{"formula": "WCuAl", "sg": "Fmmm, orthorhombic", "xc": "SevenNet-0 (machine-learned potential)", "remark": "doubtful: it relaxed to a cell whose proportions differ from the given one's by over 8%", "volume [Å³/atom]": 15}
{"formula": "Pd2AuZn3", "sg": "P4/mmm", "case": "+1.5% biaxial strain in the (001) plane", "xc": "HSE06", "volume [Å³/atom]": 15}
{"formula": "delta-strontium metasilicate", "xc": "r2SCAN", "volume [Å³/atom]": 14, "experimental value": "SrSiO3 (C2/c): volume 14.92 Å³/atom (293 K, diffraction)"}
{"formula": "vanadium(II) selenide", "sg": "Pnma, orthorhombic", "xc": "SevenNet-l3i5 (machine-learned potential)", "volume [Å³/atom]": 16, "experimental value": "VSe (P63/mmc): volume 16.59 Å³/atom (diffraction)"}
{"formula": "Sr₂HfO₄", "sg": "Pbam, orthorhombic", "case": "+3% biaxial strain in the (001) plane", "xc": "vdW-DF3-opt1", "volume [Å³/atom]": 15}
{"formula": "NaGaSeS", "sg": "Cc, monoclinic", "xc": "r2SCAN+rVV10", "volume [Å³/atom]": 24}
{"formula": "LiTaF6", "sg": "Fm-3m", "xc": "MS-B86bl", "volume [Å³/atom]": 16}
{"formula": "TiNiPd₂", "sg": "Cmcm, orthorhombic", "xc": "r2SCAN", "volume [Å³/atom]": 14}
{"formula": "LaYSi2O7", "sg": "C2", "case": "C2 order with 100% unlike pairs", "xc": "SevenNet-l3i5 (machine-learned potential)", "volume [Å³/atom]": 14}
{"formula": "CeNi₅", "sg": "P6/mmm, hexagonal", "xc": "r2SCAN", "volume [Å³/atom]": 13, "experimental value": "volume 13.72 Å³/atom (diffraction)"}
{"formula": "Rh₂BiSb", "sg": "P2₁/m, monoclinic", "xc": "r2SCAN+rVV10", "volume [Å³/atom]": 19}
{"formula": "Rh2Ga", "sg": "P63/mmc", "xc": "r2SCAN", "volume [Å³/atom]": 14}
{"formula": "FeCo₂Pd₅", "sg": "Cmmm, orthorhombic", "xc": "r2SCAN", "volume [Å³/atom]": 14}
{"formula": "CaLa₃As₄", "sg": "Pm3̄m, cubic", "xc": "r2SCAN+rVV10", "volume [Å³/atom]": 29}
{"formula": "Pd2Au2MoTe5", "sg": "P-3", "xc": "r2SCAN+rVV10", "volume [Å³/atom]": 24}
{"formula": "BaSr₃Pt₅", "sg": "P6̄2m, hexagonal", "xc": "r2SCAN", "volume [Å³/atom]": 25}